Computed values

Within r2SCAN meta-GGA, strontium platinum zinc phosphide (Sr2Pt7ZnP3) [I-4m2, tetragonal] is found to have an interband ε2 at 3 eV of 12 and an interband ε2 at 5 eV of 6.7.

Within DFT (PBEsol), the (10-10) intermetallic CoNi3 surface [R-3m, rhombohedral] (5.6 Å film) is found to have a near-Fermi-level density of states (DOS, window half-width ≈ 0.2 eV) of 1.485 states/eV per atom, a DOS spin polarization near EF of -78.43 % and a highest spin magnetic moment among all atomic sites of 1.878 μ_B.

A C_i center in 4H-CSi was studied in HSE06 hybrid DFT, where its defect magnetic moment μ in the q = +2 state equals 0 μ_B, its defect magnetic moment μ in the q = +1 state equals 1 μ_B, its defect magnetic moment μ in the q = -1 state equals 1 μ_B and its defect magnetic moment μ in the q = -2 state equals 0 μ_B.

intermetallic YbNi4Ga [Cmmm, orthorhombic] was studied in r2SCAN meta-GGA (remark: One compound that might be among its lowest competing phases, Yb2Ni5Ga5 (structure by analogy, space group Pm, with 36 atoms in its primitive cell), went uncalculated, so the energy above the hull may be too low), where its energy above the hull (EAH) equals 0.0 meV per atom.

Cd2O6PY [R-3, rhombohedral] was studied in DFT (PBEsol), where its conduction-band effective mass equals 0.33 m0.

Within r2SCAN with HSE06 band edges, a N_O center in radium indium oxide (Ra2In2O5) [Ima2, orthorhombic] (site 4b at 0.25 0.65 0.34) is found to have an ε(-/0) − Ev of 1.68 eV and an Ec − ε(-/0) of 0.21 eV.

CoSO4·H2O [C2/c, monoclinic] was studied in r2SCAN+U and HSE06, where its high-frequency dielectric constant equals 2.68, its lattice contribution to the permittivity ε_latt equals 4.08, its refractive index equals 1.64, its optical anisotropy Δn equals 0.079, its below-gap reflectance equals 0.058 and its αel equals 7.60 Å³ per formula unit. In experiments on it, the refractive index is 1.639.

manganese oxide (Mn7O12) [Im-3, cubic] was studied in HSE06 hybrid DFT, where its computed single-spin-channel band gap equals 3.78 eV.

the (010) arsenopyrite-type AsFeSe surface (11.6 Å film) was studied in r2SCAN meta-GGA (remark: doubtful: the gap is so narrow that the bands may be crossed or inverted), where its computed lowest direct band-gap energy E_dir equals 0.402 eV. Experiment gives bulk AsFeSe (P21/c) a band gap of 0.6 eV (Arrhenius slope of resistivity).

Within r2SCAN+rVV10, intermetallic Sr2Rh3AgBi4 [P-4m2, tetragonal] is found to have a minimum Rh–Bi interatomic distance of 2.65 angstrom, a minimum Ag–Bi interatomic distance of 2.79 angstrom and a minimum Sr–Rh interatomic distance of 3.56 angstrom.

lead bismuth sulfide (PbBi2S4) [R-3m, rhombohedral] was studied in DD-RSH-CAM, where its computed lowest direct band-gap energy E_dir equals 1.306 eV.

Within MS2, intermetallic RhPdZnAl [P4mm, tetragonal] is found to have a near-Fermi-level density of states (DOS, window half-width ≈ 0.2 eV) of 0.285 states/eV per atom and a Fermi-surface average of vF of 6.093 10⁵ m/s.

intermetallic MgPd5Cu4 [P4/mmm, tetragonal] was studied in r2SCAN meta-GGA, where its palladium 4d occupation number per atom equals 9.5, its band center ε_4d − EF of occupied Pd states equals -2.65 eV, its copper 3d occupation number per atom equals 9.8 and its band center ε_3d − EF of occupied Cu states equals -2.00 eV.

intermetallic TiMoAuAl [Pmmm, orthorhombic] was studied in r2SCAN meta-GGA, where its DOS at EF equals 0.58 per eV per atom.

famatinite Cu3S4Sb [I-42m, tetragonal] was studied in HSE06+SOC, where its σa/τ (undoped, 300 K) equals 0.00063 ×10¹⁸ per Ω m s, its σa/τ (undoped, 600 K) equals 0.13 ×10¹⁸ per Ω m s, its σa/τ (undoped, 900 K) equals 1.0 ×10¹⁸ per Ω m s, its intrinsic electrical conductivity in the c direction divided by the relaxation time at room temperature equals 0.00054 ×10¹⁸ per Ω m s, its intrinsic electrical conductivity in the c direction divided by the relaxation time at 600 K equals 0.10 ×10¹⁸ per Ω m s and its intrinsic electrical conductivity in the c direction divided by the relaxation time at 900 K equals 0.73 ×10¹⁸ per Ω m s.

Within r2SCAN meta-GGA, C6Cd2N6Os [P-31m, trigonal] (at 300 K) is found to have a volumetric heat capacity at constant volume of 1.88 MJ/(m³ K).